MACE-MPA-0+D3(BJ) (machine-learned potential) gives Sn2As2Se5 (P-3m1) (remark: without LO-TO splitting) a highest Γ-point phonon frequency of 218 cm^-1.
GFN1-xTB (tight binding) predicts that Al5P3As2 (I-4m2) (remark: without LO-TO splitting) has a highest Γ-point phonon frequency of 425 cm^-1.
PBEsol gives RbBrF2 (R-3m) (remark: without LO-TO splitting) a highest Γ-point phonon frequency of 460 cm^-1.
r²SCAN+rVV10 gives SnSe (P3m1) (+2.4% biaxial strain in the (0001) plane, other dimensions held) (remark: without LO-TO splitting) a highest Γ-point phonon frequency of 195 cm^-1.
rVV10 gives C10H6N2O4 (P-1) (remark: without LO-TO splitting) a highest Γ-point phonon frequency of 3184 cm^-1.
r2SCAN gives CsK3H4 (I4/mmm) (+1.6% biaxial strain in the (001) plane) (remark: without LO-TO splitting) a highest Γ-point phonon frequency of 709 cm^-1.
PBEsol gives CaO (at 8 GPa) (remark: without LO-TO splitting) a highest Γ-point phonon frequency of 320 cm^-1. Experimentally, CaO (Fm-3m) at ambient pressure has a highest zone-centre phonon of 295 cm⁻¹ (infrared dielectric response).
PET-OMAD-S+D3(BJ) (machine-learned potential) predicts that Ag2ZnGeS4 (Pc) (remark: without LO-TO splitting) has a highest Γ-point phonon frequency of 391 cm^-1.
r2SCAN predicts that CuZn3W4O16 (P2) (remark: has imaginary modes; without LO-TO splitting) has a highest Γ-point phonon frequency of 894 cm^-1.
r2SCAN gives Ca2TaN3 (Cmce) (remark: has imaginary modes; without LO-TO splitting) a highest Γ-point phonon frequency of 986 cm^-1.
PBEsol gives AuSiAs (R3m) (ε_[11-20] = +3%, uniaxial) (remark: without LO-TO splitting) a highest Γ-point phonon frequency of 478 cm^-1.
PBEsol predicts that Au6Ag5Cu (Immm) (remark: without LO-TO splitting) has a highest Γ-point phonon frequency of 171 cm^-1.
rVV10 gives C7H5IO2 (P21) (remark: without LO-TO splitting) a highest Γ-point phonon frequency of 3107 cm^-1.
r2SCAN gives In2SnO5 (Cmcm) (remark: without LO-TO splitting) a highest Γ-point phonon frequency of 759 cm^-1.
r2SCAN predicts that MgLuZn (P-62m) (at the lattice parameters of MgLaZn) (remark: without LO-TO splitting) has a highest Γ-point phonon frequency of 230 cm^-1.
PET-OMat-S (machine-learned potential) gives Ni3Fe2Co (Amm2) (remark: without LO-TO splitting) a highest Γ-point phonon frequency of 282 cm^-1.